Ni3Sb in #139 was studied in GGA-PBEsol, where its electronic density of states near the Fermi level (within about 0.4 eV) equals 0.845 states/eV per atom.
Ti2CoAl8 in #123 (in the unit cell of Zr2CoAl8) was studied in GGA-PBEsol, where its electronic density of states near the Fermi level (within about 0.4 eV) equals 0.509 states/eV per atom.
A substitutional S impurity at the N site (S_N) in Sc3AlN2 in #194 (1 of 16 replaced) was studied in HISS, where its electronic density of states near the Fermi level (within about 0.4 eV) equals 0.246 states/eV per atom.
Within rMS-RPBEl, a substitutional Ta impurity at the Zr site (Ta_Zr) in Zr4PtSi in #124 (12.5% Ta-doped) is found to have an electronic density of states near the Fermi level (within about 0.4 eV) of 0.891 states/eV per atom.
Within HSE, a neutral O interstitial defect (O_i) in Ti2Rh6B in #225 (36-atom supercell) is found to have an electronic density of states near the Fermi level (within about 0.4 eV) of 0.445 states/eV per atom.
rock salt LaP was studied in LDA, where its electronic density of states near the Fermi level (within about 0.4 eV) equals 0.218 states/eV per atom.
Within SOGGA, a neutral Y-on-Pt antisite in Y2Pt2Bi in P4/mbm (30-atom cell) (remark: doubtful) is found to have an electronic density of states near the Fermi level (within about 0.4 eV) of 0.491 states/eV per atom.
Within rev-vdW-DF2, Sn2PtWS3Se5 in #6 is found to have an electronic density of states near the Fermi level (within about 0.4 eV) of 0.325 states/eV per atom.
A neutral Hf-on-Rh antisite (Hf_Rh) (8-fold site) in Hf3Rh4In in #166 (32-atom supercell) was studied in AM05, where its electronic density of states near the Fermi level (within about 0.4 eV) equals 0.739 states/eV per atom.
The neutral B vacancy (V_B) in InBPAs in #25 (32-atom supercell) was studied in HSE, where its electronic density of states near the Fermi level (within about 0.4 eV) equals 0.199 states/eV per atom.
Within r²SCAN, a neutral Ag vacancy in Pd4Ag2Cu3 in C2/m (36-atom cell) is found to have an electronic density of states near the Fermi level (within about 0.4 eV) of 0.546 states/eV per atom.
Sr4Cr2C in #141 was studied in r²SCAN (remark: not the ground state), where its electronic density of states near the Fermi level (within about 0.4 eV) equals 0.767 states/eV per atom, its spin polarisation near the Fermi level equals 0.18 % and its maximum local spin moment equals 4.345 Bohr magnetons.
Within r²SCAN, Zr8In4Cd3Ga in I4/mmm (-1% uniaxial strain along [001]) is found to have an electronic density of states near the Fermi level (within about 0.4 eV) of 0.685 states/eV per atom, an E(ε) − E(0) of 0.524 meV atom⁻¹ and a σ (uniaxial, tension positive) of -0.805 GPa.
When UCu2Si2 (I4/mmm) is measured, the ordered moment is 2 μB (for U, neutron powder diffraction). UCu2Si2 in #139 was studied in GGA-PBEsol, where its electronic density of states near the Fermi level (within about 0.4 eV) equals 1.284 states/eV per atom and its maximum local spin moment equals 2.008 Bohr magnetons.
Within LDA, NiF5 in #15 is found to have an electronic density of states near the Fermi level (within about 0.4 eV) of 0.876 states/eV per atom, a spin polarisation near the Fermi level of -31.63 % and a maximum local spin moment of 0.326 Bohr magnetons.
YLu7C3N in #8 was studied in HSE, where its electronic density of states near the Fermi level (within about 0.4 eV) equals 0.351 states/eV per atom and its formation energy referenced to the R-3m phases of Y8C3N and Lu8C3N equals 1.002 meV atom⁻¹.
La2Au4Ga3Si in #21 was studied in r²SCAN, where its electronic density of states near the Fermi level (within about 0.4 eV) equals 0.467 states/eV per atom.
Gd3Pd5RhIn3 in #44 was studied in GGA-PBEsol, where its electronic density of states near the Fermi level (within about 0.4 eV) equals 0.609 states/eV per atom, its spin polarisation near the Fermi level equals -2.83 %, its shear modulus (VRH average) equals 29.56 GPa, its Hill-averaged Young's modulus equals 81.92 GPa, its highest zone-center phonon frequency of the computed cell equals 152.7 cm^-1 and its maximum local spin moment equals 6.999 Bohr magnetons.
LaNiRuGe2 in #22 was studied in BEEF-vdW, where its electronic density of states near the Fermi level (within about 0.4 eV) equals 0.700 states/eV per atom.
A neutral Te-on-Cr antisite (Te_Cr) in MnCr2TeO8 in #65 (24-atom supercell) was studied in HSE (remark: not the ground state), where its electronic density of states near the Fermi level (within about 0.4 eV) equals 0.036 states/eV per atom, its spin polarisation near the Fermi level equals -39.15 %, its net spin magnetic moment per cell equals 12 Bohr magnetons and its maximum local spin moment equals 2.481 Bohr magnetons.
Within r²SCAN, a substitutional As impurity at the Au site (As_Au) in fluorite-type AuIn2 (1 of 8 replaced) is found to have an electronic density of states near the Fermi level (within about 0.4 eV) of 0.321 states/eV per atom.
Within GGA-PBEsol, Au3PdIn in #156 is found to have an electronic density of states near the Fermi level (within about 0.4 eV) of 0.350 states/eV per atom.
Within optPBE-vdW, CuAuLi8 in #88 (biaxially strained by +1% in the (001) plane) is found to have an electronic density of states near the Fermi level (within about 0.4 eV) of 0.376 states/eV per atom.
Within GGA-PBEsol, Pb3NBi in #194 is found to have an electronic density of states near the Fermi level (within about 0.4 eV) of 0.320 states/eV per atom.